Simulation summary

## C$_{14}$H$_{12}$BClN$_2$O$_2$ (space group C2/m)
r2SCAN+rVV10 results
V$_{zz}$(Cl): 34.0 ×10²¹ V/m²
η of the EFG at Cl: 0.11
magnitude of the Cl quadrupole coupling constant: 67.1 MHz
Cl NQR frequency ν$_{NQR}$ (highest line): 33.6 MHz

## SrAuIn$_4$ (space group Cmcm)
DFT-r2SCAN results
stiffness matrix element C$_{44}$: 19.5 GPa
stiffness matrix element C$_{55}$: 36.1 GPa
stiffness matrix element C$_{66}$: 17.1 GPa

## In2SnO5 (space group Cmcm), Tm on In's site, in the growth that favours it most
r2SCAN with HSE06 band edges results
formation energy for E$_F$ in the middle of the band gap: 0.18 eV

## SrSbS2F (space group P-1), Li on Sr's site, site 2i at 0.23 0.48 0.11, in the growth that favours it most
r2SCAN+rVV10 with HSE06 band edges results
remark: further charges may be stable
formation energy for E$_F$ in the middle of the band gap: 1.54 eV

## Pb$_4$HfTi$_3$O$_{12}$ (space group R$\bar{3}$m)
DFT-HSE06 results
crystallographic density D$_x$: 8.08 g/cc
energy relative to competing phases: 230 meV per atom

## Ir$_8$Ni (space group I4/mmm)
DFT-r2SCAN results
atomic volume: 13.9 Å3/atom

## LuThPt$_2$ (space group Amm2)
DFT-r2SCAN results
lightness (L*): 70
CIE a*: 5
CIELAB b*: -3
C* value in CIELAB color space: 6

## Rb5As2I2 (space group Cmce)
r2SCAN+rVV10 results
V$_{zz}$(As): 18.4 ×10²¹ V/m²
η of the EFG at As: 1
magnitude of the As quadrupole coupling constant: 138 MHz
As NQR frequency ν$_{NQR}$ (highest line): 79.8 MHz
V$_{zz}$(I): 4.37 ×10²¹ V/m²
η of the EFG at I: 0.26

## LaAsTe (space group Pnma)
r2SCAN+rVV10 results
atomic volume: 28.6 Å3/atom
measured: volume = 28.05 Å³/atom (153 K, diffraction)

## Hf$_5$VN$_6$ (space group C2/m)
DFT-r2SCAN results
remark: metallic, and in good metals electrons carry most of the heat
ratio of bulk modulus to shear modulus: 1.59
longitudinal elastic wave velocity (v$_l$): 6.25 km s⁻¹
sound velocity v$_T$ (shear mode): 3.66 km s⁻¹
Debye sound velocity v$_D$: 4.05 km s⁻¹
θ$_D$: 538 K
minimum lattice thermal conductivity: 1.5 W m⁻¹ K⁻¹

## CdZn7O8 (space group P3m1), neutral O interstitial, 48-atom cell
HISS results
calculated width of the largest electronic gap close to E$_F$: 2.682 eV
calculated HOMO-LUMO energy gap ΔE$_{HL}$: 2.682 eV

## LaPO$_4$ (space group P2$_1$/c), at 600 K
DFT-r2SCAN results
3rd-order/2nd-order force ratio in percent for thermal displacements with classical statistics: 19
percentage of the inverse lifetime of heat-carrying phonons due to four-phonon collisions: 15
off-diagonal contribution to lattice thermal conductivity in percent: 24